InPd14Zr (P4/mmm) by DFT-r2SCAN -> volume per atom 15 Å³/atom
Ga42Pd20Ho8H (P1), ISPIN = 1 by DFT-r2SCAN -> volume per atom 17 Å³/atom
GaNiCu3Zr (R3m) by DFT-PBEsol -> volume per atom 13 Å³/atom
AlGa6Zn8 (R-3) by DFT-r2SCAN -> volume per atom 17 Å³/atom
MnCo4Fe (P6/mmm), +1.2% [0001] uniaxial strain by MEAM (force field) -> volume per atom 11 Å³/atom
ZnMoNb2 (P4/mmm) by BEEF-vdW -> volume per atom 17 Å³/atom
MgBeSiO4 (Pnma) by DFT-r2SCAN -> volume per atom 8 Å³/atom
Y2TeS (P63/mmc) by DFT-PBEsol -> volume per atom 24 Å³/atom
LaNaSe4 (P4/nbm) by r²SCAN+rVV10 -> volume per atom 26 Å³/atom
MnMoYSi2 (I-4m2) by DFT-r2SCAN -> volume per atom 17 Å³/atom
PtGeTe (Pbca) by DFT-r2SCAN -> volume per atom 21 Å³/atom
sphalerite ZnTe by r²SCAN+rVV10 -> volume per atom 28 Å³/atom; vs observed: volume 28.08 Å³/atom (diffraction)
V5Co (Cmmm), +1.5% biaxial strain in the (001) plane by PET-OMat-S (machine-learned potential) -> volume per atom 13 Å³/atom
CuIn2PSe2 (I-4m2) by r²SCAN+rVV10 -> volume per atom 25 Å³/atom
SnInAu6 (P-6m2) by DFT (LDA) -> volume per atom 18 Å³/atom
TaHfSe2Te2 (P2/m) by DFT (LDA) -> volume per atom 24 Å³/atom
Cu2Al2Te3Se (C2) by r²SCAN+rVV10 -> volume per atom 26 Å³/atom
AuY8Te4Se3 (R-3m) by r²SCAN+rVV10 -> volume per atom 27 Å³/atom
Ru3U2Si5 (C2/c) by DFT-r2SCAN -> volume per atom 16 Å³/atom
Zr2HfK3Te6 (Cm) by DFT-PBEsol (remark: doubtful: it relaxed to a cell whose proportions differ from the given one's by over 8%) -> volume per atom 30 Å³/atom
CuTlSb2S4 (Cmcm) by DFT-r2SCAN -> volume per atom 23 Å³/atom
kesterite-type ZnCu2GeSe4 by DFT-r2SCAN -> volume per atom 22 Å³/atom; vs observed: ZnCu2GeSe4 (I-42m): volume 21.73 Å³/atom (diffraction)
MoBiCsSe5 (P1) by DFT-r2SCAN -> volume per atom 32 Å³/atom
MgCa5 (P-62m) by DFT-r2SCAN -> volume per atom 39 Å³/atom
Al4Ni (I4/m), +2.4% isotropic strain within the (001) plane by DFT-r2SCAN -> volume per atom 15 Å³/atom
Cu2Pt (Cmcm) by HSE03 -> volume per atom 13 Å³/atom
SnHg2Br2 (R-3m) by r²SCAN+rVV10 -> volume per atom 34 Å³/atom
AgMnO2 (C2/m) by DFT-PBEsol (remark: not the ground state) -> volume per atom 12 Å³/atom
LaSi5 (C2/m) by DFT-r2SCAN -> volume per atom 21 Å³/atom
MgH2 (Cmce) by HSE06+D3 -> volume per atom 10 Å³/atom; vs observed: MgH2 (P42/mnm): volume 10.27 Å³/atom (diffraction)
ZnBaSbF (P4/nmm) by DFT-r2SCAN -> volume per atom 24 Å³/atom; vs observed: volume 24.08 Å³/atom (293 K, diffraction)
ZnRu3Nb8 (P4/mmm) by MACE-MPA-0 (machine-learned potential) -> volume per atom 17 Å³/atom